Calculated properties

Compound, Space group, System, Theory, Remark, Result, experimental value
NaN3, C2/m, -, DFT-r2SCAN, -, average atomic basin volume of sodium from Bader analysis 8.6 Å3; average atomic basin volume of nitrogen from Bader analysis 15.8 Å3, -
MnSn5Cl12, C2/m, -, r2SCAN+U+rVV10, -, EFG Vzz (Mn) 1.41 ×10²¹ V/m²; asymmetry parameter of the electric field gradient at Mn 0.10; size of the Mn NMR quadrupolar coupling CQ 11.3 MHz; position of the highest-frequency peak in the manganese NQR spectrum 3.37 MHz, -
Sc4Ru2PdGa, R-3m, "(11-20) surface, 6.8 Å film", DFT-r2SCAN, -, avg. NN distance rNN 2.707 Å; slab thickness between the outermost nuclei 4.738 Å; minimum interatomic distance 2.584 Å, -
AgZn3InS5, P1, "N-on-S substitution (N_S), site 1a at 0.86 0.13 0.4", DD-RSH-CAM, -, charge-state transition level (+1/−1) referenced to the VBM 0.66 eV; charge-state transition level (+1/−1) under the CBM 2.37 eV, -
NiAs-type IrSn, -, -, PBEsol+SOC, -, superconducting critical temperature Tc at μ* = 0.10 0.29 K; superconducting critical temperature Tc at μ* = 0.16 0.00 K, -
cadmium sulfate (CdSO4), Cmcm, negative charge carriers (e⁻), HSE06+SOC, -, 300 K Seebeck coefficient when doped to 1e+18 carriers per cubic centimeter -389 μV/K; 300 K Seebeck coefficient when doped to 1e+19 carriers per cubic centimeter -200 μV/K; 300 K Seebeck coefficient when doped to 1e+20 carriers per cubic centimeter -61 μV/K, -
calcium metavanadate (CaV2O6), C2/m, -, DFT-r2SCAN, -, position of the strongest infrared absorption band 487 cm^-1; IR intensity of the most intense mode 2345 km/mol; total integrated IR intensity 9037 km/mol; highest polar longitudinal optical phonon frequency 1051 cm^-1, -
ferroelectric LiNbO3, R3c, -, DFT-r2SCAN, -, cell volume per atom 10.6 Å^3/atom, "volume = 10.61 Å³/atom (293 K, diffraction)"
RbCaCoCl5, C2/c, -, r2SCAN+U+rVV10, -, electron DOS effective mass 7.6 m₀; 300 K effective density of conduction-band states NC 5.2e+20 per cm³; energy difference from the first conduction band to the next with the same spin 0.00 eV; energy offset to the CBM of the other spin channel 1.57 eV; hole effective mass 12 m₀; valence-band density-of-states effective mass 9.7 m₀, -
Ta4VN5, P-6m2, -, r2SCAN+SOC, -, formation enthalpy -1.29 eV per atom, -
WMo2O6, P4_2/mnm, -, r2SCAN+U, -, maximum phonon wavenumber 820 cm^-1; average phonon frequency ⟨ω⟩ 377 cm^-1; Debye temperature from the mean phonon frequency 724 K; widest phononic band gap 64 cm^-1; E_ZPE 70.2 meV atom⁻¹; specific heat cv at 298 K 0.356 J/g·K, -
MnFe2Ni, P4/mmm, -, MACE-MPA-0 (machine-learned potential), -, arithmetic mean of the Voigt and Reuss shear moduli 92.03 GPa; Hill-averaged Young's modulus 229.9 GPa; elastic stiffness constant C11 322.2 GPa; elastic stiffness constant C12 52.38 GPa; elastic stiffness constant C13 102.8 GPa; elastic stiffness constant C33 221.6 GPa, -
(100)-oriented Cs3SbO3 surface, P2_13, "top layer O, then Cs, SbO and O, from the bulk band edges", DFT-HSE06, -, surface ionisation energy 4.89 eV, -
NbRhGe, Pnma, -, HSE06+SOC, -, undoped electrical conductivity over relaxation time along the c axis at 300 K 42 ×10¹⁸ per Ω m s; undoped electrical conductivity over relaxation time along the c axis at 600 K 44 ×10¹⁸ per Ω m s; undoped electrical conductivity over relaxation time along the c axis at 900 K 46 ×10¹⁸ per Ω m s, -
K0.5Na0.5TaO3/SrTiO3 heterojunction on Ba0.5Ca0.5TiO3(001), -, -, a dielectric-dependent hybrid+SOC, this method failed a lab check: barrier for electrons, conduction band lineup (SrTiO3 measured from K0.5Na0.5TaO3) -0.0675 eV, -
CrLi8, I4/mmm, on the lattice of CrAu8, PBEsol+DMFT, -, largest long-lived d-shell local moment in the paramagnetic state 4.710 μB; maximum equal-time d-shell moment 4.742 μB, -
Cs2Au3, Immm, -, DFT-r2SCAN, -, magnetic moment per atom 0.00 μB per atom, -
silicon carbide (SiC), P-6m2, -, DFT (LDA), -, cell volume per atom 13.1 Å^3/atom, "SiC (27-layer polytype, R3m): volume = 10.34 Å³/atom (diffraction)"
Cs3MnO4, Imm2, -, r2SCAN+SOC, -, μ_orb of Mn (spins ∥ a) -0.023 μB; Mn orbital magnetic moment (spin quantization axis along b) -0.023 μB, -
Sc3O5, C2/c, -, DFT-r2SCAN, -, computed bandgap energy 3.76 eV, -
ScI2Br, Immm, -, r2SCAN+rVV10 shifted to the HSE06 gap, -, n(0) 2.21; clamped-ion dielectric permittivity ε(∞) 4.90; refractive index at 589 nm 2.38; optical anisotropy Δn in the long-wavelength limit 0.137; Δn(589 nm) 0.196; direct absorption edge (α = 1 μm⁻¹) 2.96 eV, -
YAgZnIn, F-43m, -, DFT-r2SCAN, -, shear modulus μ 31.4 GPa; modulus of elasticity 83.2 GPa; Poisson's ratio 0.33; ρ 7.69 g cm⁻³; bulk modulus 80.0 GPa; universal anisotropic index 0.72, -
SmPdAs, P6_3mc, -, r2SCAN+SOC, "The undoped crystal's own electrons and holes change the coefficient by 10 μV/K or more up to 10²⁰ per cm³ at 300 K, up to 10²⁰ at 600 K and up to 10²¹ at 900 K, and the second set's often at heavier doping and lower temperature too. Those values, of which some even have their sign reversed, hang on the overlap, and on giving electrons and holes the same relaxation time. r2SCAN can close a real gap. In the DFT code and without spin-orbit coupling, HSE06 gives these bands no gap", thermoelectric power of the undoped crystal at 300 K -13 μV/K; thermoelectric power of the undoped crystal at 600 K -12 μV/K; thermoelectric power of the undoped crystal at 900 K -7 μV/K, -
copper(I) hexafluoroantimonate (CuSbF6), R-3, -, SevenNet-l3i5 (machine-learned potential), -, lowest optical-branch frequency at the BZ center (negative for an imaginary mode) 52.38 cm^-1, -
YAgW2O8, C2/m, negative charge carriers (e⁻), r2SCAN+SOC, -, (S²σ/τ)_max at T = 300 K 11 ×10¹⁰ W/(m K² s); (S²σ/τ)_max at T = 600 K 11 ×10¹⁰ W/(m K² s); (S²σ/τ)_max at T = 900 K 11 ×10¹⁰ W/(m K² s), -
FeCo3Ni3, P6_3/m, -, PBEsol+DMFT, -, largest long-lived d-shell local moment in the paramagnetic state 2.370 μB; maximum equal-time d-shell moment 2.665 μB, -
NiPd2O5, P-1, -, r2SCAN+U, -, formation enthalpy -0.73 eV per atom, -
O71.43Ta28.57 glass, -, "Si-on-O substitution (Si_O), mean over sites", DFT-HSE06, this method missed its lab check; a learned potential made the glass, "Et − EV, vertical transition -2 → -1 3.25 eV; vertical charge transition level below the CBM, charge -2 to -1 1.64 eV", -
P-3m1 BaMg2Bi2(0001) on P63mc CdS(0001)A, -, -, r2SCAN+rVV10 with HSE06 band edges, -, valence band lineup (BaMg2Bi2 measured from CdS) 1.94 eV; conduction band lineup (BaMg2Bi2 measured from CdS) 0.321 eV, -
Si29As38Se33 glass (at.%), -, -, r2SCAN+rVV10, a learned potential made the glass, mass density 3.800 g cm⁻³; modulus of elasticity 25.928 GPa; average coordination number 2.953; bond length (mean) 2.378 Å; formation energy relative to the pure elements -0.137 eV per atom, -
Tl2(IO3)3, P-1, "N-on-O substitution (N_O), site 2i at 0.47 0.62 0.81", DFT-HSE06, further charges may be stable, charge-state transition level (+3/+2) referenced to the VBM 0.48 eV; charge-state transition level (+3/+2) under the CBM 2.48 eV; charge-state transition level (+2/0) referenced to the VBM 1.76 eV; charge-state transition level (+2/0) under the CBM 1.20 eV; charge-state transition level (0/−1) referenced to the VBM 1.85 eV; charge-state transition level (0/−1) under the CBM 1.11 eV, -
Rb4LaNd3Se8, R-3m, -, r2SCAN+rVV10, -, electron band mass 0.61 m₀, -